At the r2SCAN+D3(BJ) level, a sheet of CoO2 (two layers, parallel, O over O) shows a density of states within about 0.2 eV of the Fermi energy of 0.650 states/eV per atom, a spin polarization near EF of -99.53 %, a highest spin magnetic moment among all atomic sites of 0.721 μB and a bilayer E_bind per unit area of 0.230 J/m^2.
Measurements on GaAs0.5Sb0.5 (alloy, F-43m) find a band gap of 0.81 eV. According to HSE06, Ga2SbAs (Pmc2_1) has a calculated Eg^dir of 0.70 eV.
According to r2SCAN, Sc2NiSi2 (P4/mbm) has a calculated Eg of 0.00 eV.
According to MACE-MPA-0 (machine-learned potential), Pd3Co3Si2Ge (Pm) (+2.25% shear strain between [001] and [010]) has an E_strain of 1.634 meV atom⁻¹ and a shearing stress (τ) of 1.768 GPa.
According to r2SCAN+U, Cs2CoO3 (Cmce) has a net spin moment of 0.00 μB per atom.
According to HSEsol, CuScS2 (P3m1) has a formation energy per atom of -1.53 eV/atom.
At the r2SCAN+U level, K3Na2Co2F12 (Cm) shows a formation energy per atom of -2.61 eV/atom.
According to PET-OMAD-S (machine-learned potential), TlBiS2 (R-3m) (at 6 GPa) has a c44 of 53.73 GPa, an isotropic Poisson ratio (VRH) of 0.334, a longitudinal wave velocity of the polycrystalline aggregate of 3.601 km s⁻¹, a polycrystalline transverse sound velocity of 1.800 km s⁻¹ and a θD from the mean sound velocity of 210.1 K.
At the r2SCAN+rVV10 level, Y2TeI2 (R-3m) shows a net spin moment of 0.00 μB per atom.
At the r2SCAN level, Ti2N2ICl (Pmm2) shows a calculated Eg of 0.00 eV.
When GaSe (phase not stated) is measured, the formation enthalpy is -145 kJ/mol, or -0.7514 eV/atom (single crystal, 298.15 K, combustion and synthesis calorimetry). According to r2SCAN+D4, δ-gallium selenide (P6_3mc) has a formation energy per atom of -0.68 eV/atom.
When AgTaF6 (P42/mcm) is measured, the volume is 14.98 Å³/atom (diffraction). According to r2SCAN, AgTaF6 (P42/mcm) has an atomic volume of 14.7 Å3/atom.
At the HSE06 level, Tl2HgGeS4 (I-42m) shows a calculated Eg of 1.65 eV.
At the HSE06 level, Ca2Mg3CdAs4 (P3m1) shows a calculated Eg of 1.81 eV.
According to derived from the RPA on formation and cohesion (on PBEsol's orbitals), Ca3VN3 (Cmcm) has a random-phase approximation (RPA) formation energy E_f normalized per N atom of -2.56 eV.
At the rev-vdW-DF2 level, graphite (C) (P63/mmc) (+1.5% biaxial strain in the (0001) plane, other dimensions held) shows an average distance from each atom to its closest neighbor of 1.446 angstrom, a smallest first-neighbour distance of carbon of 1.446 angstrom and a largest C–ligand distance in the first coordination shell of 1.446 angstrom.